## Co5WTa2 (Pmmm, No. 47)
MS-B86bl results
average volume per atom: 12.5 A^3/atom

## CuCaO2 (P4/mmm, No. 123), -2% uniaxial strain along [100]
DFT (PBEsol) results
remark: without LO-TO splitting
maximum zone-center phonon frequency (no LO-TO splitting): 671 cm^-1
lab value: CuCaO2 (infinite-layer, P4/mmm): highest zone-centre phonon 573 cm⁻¹ (film, 300 K, infrared reflectivity)

## V2UNa2O6 (C2/m, No. 12)
r2SCAN+U results
magnetic moment: 0.55 μ_B/atom

## GaIrFeTi (F-43m, No. 216), at 300 K
r2SCAN meta-GGA results
phonon frequency below which 50% of the heat is carried for a grain size of 100 nm: 98 cm^-1
phonon frequency below which 90% of the heat is carried for a grain size of 100 nm: 221 cm^-1

## Sn2OF5 (C2/m, No. 12)
r2SCAN meta-GGA results
electron m* (∥ b): 0.45 m_e
electron effective mass at 11° from the c axis: 0.51 m_e
effective mass of electrons at an angle of 11° to the normal of the (100) plane: 0.60 m_e

## rock-salt SrS (Fm-3m), Sr vacancy
r2SCAN+rVV10 with HSE06 band edges results
300 K emission peak width (FWHM) for capture of a CBM electron by the -1 charge state: 0.40 eV

## In2ZnRh3 (P4/mmm, No. 123)
r2SCAN meta-GGA results
CIELAB lightness L*: 78
CIELAB red-green coordinate a*: 0.00
b* coordinate in CIELAB colour space: 3
CIELAB chroma: 3

## TaVO4 (C2/m), (110) surface, ending in O over O and V
r2SCAN+U results
γ_surf: 0.97 J/m²

## ReWNbTa (F-43m, No. 216)
r2SCAN meta-GGA results
E_form: -0.26 eV/atom

## Bi2Se2S (Pnma, No. 62), Se interstitial (Se(i)), in the growth that favours it most
r2SCAN+rVV10 with HSE06 band edges results
formation energy (charge +2, Fermi level at VBM): -0.03 eV
formation energy (charge +1, Fermi level at VBM): 0.81 eV
formation energy (charge 0, Fermi level at VBM): 1.26 eV
formation energy (charge -1, Fermi level at VBM): 3.09 eV
formation energy (charge -2, Fermi level at VBM): 4.12 eV

## rock salt LiCl (Fm-3m, No. 225)
r2SCAN meta-GGA results
specific isochoric heat capacity cv at T = 298 K: 1.09 J g⁻¹ K⁻¹

## ordered FeGa0.5Al0.5 (P4/mmm, No. 123)
r2SCAN meta-GGA results
minimum Fe–Fe interatomic distance: 2.61 Å
minimum gallium–aluminum bond distance d_min: 2.61 Å

## In2Te5 (I4/m, No. 87)
r2SCAN+rVV10 results
VB1–VB2 splitting: 0.23 eV

## CdNaKTe2 (I-4m2, No. 119)
vdW-DF3-opt1 results
lowest optical-branch frequency at the BZ center (negative for an imaginary mode): 57.71 cm^-1

## CB4Cl6O (R3m, No. 160)
HSE06+D3(BJ) results
lowest optical-branch frequency at the BZ center (negative for an imaginary mode): 30.93 cm^-1

## ordered AlTe0.5Se0.5 (R3m, No. 160)
r2SCAN+rVV10 results
calculated density: 3.84 g/cm³
energy above the convex hull of competing phases: 51 meV atom⁻¹
atomisation energy per atom: 3.76 eV/atom

## Tl2SiSeS2 (P-1, No. 2)
r2SCAN+rVV10 shifted to the HSE06 gap results
n∞: 2.63
optical permittivity ε_opt: 6.91
589 nm refractive index: 2.87
long-wavelength birefringence: 0.155
optical anisotropy Δn (589 nm): 0.217
lowest photon energy with direct absorption coefficient α_dir ≥ 1 μm⁻¹: 2.77 eV

## Ir3Hf5 (P6_3/mcm, No. 193)
r2SCAN meta-GGA results
imaginary part of the interband dielectric function at 0.5 eV: 56
imaginary part of the interband dielectric function at 0.75 eV: 36
imaginary part of the interband dielectric function at 1 eV: 36
imaginary part of the interband dielectric function at 1.25 eV: 32
imaginary part of the interband dielectric function at 1.5 eV: 24
imaginary part of the interband dielectric function at 2 eV: 27

## Y3GeC (Cmcm, No. 63)
r2SCAN meta-GGA results
principal EFG component Vzz at the Ge site: 6.08 ×10²¹ V/m²
Ge quadrupolar asymmetry parameter ηQ: 0.10
magnitude of the Ge quadrupole coupling constant: 28.8 MHz
highest Ge NQR frequency: 4.80 MHz
principal EFG component Vzz at the C site: -0.14 ×10²¹ V/m²
C quadrupolar asymmetry parameter ηQ: 0.87

## Sc2MnSe4 (Fd-3m, No. 227)
r2SCAN shifted to the HSE06 gap results
n∞: 2.65
optical permittivity ε_opt: 7.03
589 nm refractive index: 2.97
lowest photon energy with direct absorption coefficient α_dir ≥ 1 μm⁻¹: 2.51 eV
calculated absorption onset relative to the band gap: 0.62 eV
lowest photon energy with direct absorption coefficient α_dir ≥ 10 μm⁻¹: 2.95 eV

## ZrLaNO2 (Pmma, No. 51)
mBJ results
calculated band gap Eg: 1.71 eV
lab value: ZrLaNO2 (Pnma): band gap 2.8 eV

## Sr5Pd2Au2 (Cmce)
r2SCAN meta-GGA results
bare plasma frequency ωpl: 2.35 eV
root-mean-square Fermi velocity: 3.56 ×10⁵ m/s
electrical resistivity times electron MFP: 34.4 ×10⁻¹⁶ Ω m²
min. plasma freq.: 2.30 eV
largest principal plasma frequency: 2.38 eV
ρλ along the most favorable axis: 33.1 ×10⁻¹⁶ Ω m²

## Ag2CdSnSe2S2 (C2)
r2SCAN+rVV10 results
principal EFG component Vzz at the Ag site: -5.24 ×10²¹ V/m²
Ag quadrupolar asymmetry parameter ηQ: 0.30
principal EFG component Vzz at the Cd site: 3.63 ×10²¹ V/m²
Cd quadrupolar asymmetry parameter ηQ: 0.04
principal EFG component Vzz at the Sn site: 0.59 ×10²¹ V/m²
Sn quadrupolar asymmetry parameter ηQ: 0.83

## RbMgNaTe2 (I-4m2)
r2SCAN meta-GGA results
E_form: -1.15 eV/atom